formula; symmetry; measured; theory; volume per atom [A^3/atom]
trigonal CaLa2C; P-3m1, #164; -; DFT (r2SCAN); 32
orthorhombic Li2Na2HfTe4; C222, #21; -; PET-OMat-S (machine-learned potential); 54
K3Bi2PuSe6; C2/m; -; r²SCAN+rVV10; 30
Cu2NiSn; P4/mmm; Cu2NiSn (Fm-3m): volume 13.26 Å³/atom (diffraction); hybrid DFT (HSE06); 14
Ti2Ru; Cmcm; -; DFT (PBEsol); 15
hexagonal Sc3Cu2Zn3; P-62m, #189; -; DFT (r2SCAN); 17
Ta5Nb4Ni28; P21/m; -; DFT (r2SCAN); 12
K3AgCu2Br8; P-3m1; -; r²SCAN+U+rVV10; 30